| Crystal | Symmetry | Case | Theory | Result | experiment |
|---|---|---|---|---|---|
| TiWCu | P4/nmm | +2.4% biaxial strain in the (110) plane | DFT-r2SCAN | lattice parameter along the a axis 3.156 Å; cell length c 9.044 Å; density 10.89 g/cm³; average nearest-neighbor distance 2.614 Å; minimum distance from Ti to its nearest neighbors 2.624 Å; largest Ti–ligand distance in the first coordination shell 2.810 Å | - |
| CsCl-type RhAl | - | - | vdW-DF3-opt2 | lattice parameter along the a axis 2.985 Å | a = 2.986 Å (CsCl type) |
| ordered Hf0.25Zr0.75Pd2 | Immm | - | DFT-r2SCAN | lattice parameter along the a axis 4.857 Å; lattice parameter b 8.694 Å; cell length c 9.709 Å; density 10.56 g/cm³; average nearest-neighbor distance 2.800 Å | - |
| ZnSnP2 | P-4m2 | at 4 GPa | DFT-r2SCAN | lattice parameter along the a axis 3.941 Å; cell length c 5.535 Å; density 4.754 g/cm³; average nearest-neighbor distance 2.371 Å; minimum distance from Sn to its nearest neighbors 2.487 Å; largest Sn–ligand distance in the first coordination shell 2.487 Å | ZnSnP2 (chalcopyrite, I-42d) at ambient pressure: density = 4.527 g/cm³ (X-ray) |
| NaVSi2O6 | C2/c | - | revTPSS | lattice parameter along the a axis 9.745 Å; lattice parameter b 8.739 Å; cell length c 5.310 Å; angle β between lattice vectors a and c 106.80 degrees | a = 9.634, b = 8.741, c = 5.296 Å (on the paper's own axes) |
| KTlAu2I4 | I222 | -3.6% biaxial strain in the (010) plane | DFT-HSE06 | lattice parameter along the a axis 8.249 Å; lattice parameter b 8.928 Å; cell length c 8.733 Å; density 5.912 g/cm³; average nearest-neighbor distance 2.828 Å; minimum distance from Tl to its nearest neighbors 3.503 Å | - |
| L12 TiCo3 | Pm-3m | - | DFT-PBEsol | lattice parameter along the a axis 3.547 Å | a = 3.613 Å (cubic) |
| 1T-GeI2 | - | +0.75% biaxial strain in the (0001) plane | r2SCAN+rVV10 | lattice parameter along the a axis 4.256 Å; cell length c 6.854 Å; density 5.042 g/cm³; average nearest-neighbor distance 3.007 Å; minimum distance from Ge to its nearest neighbors 3.007 Å; largest Ge–ligand distance in the first coordination shell 3.007 Å | unstrained GeI2 (CdI2 type, P-3m1): a = 4.249 Å |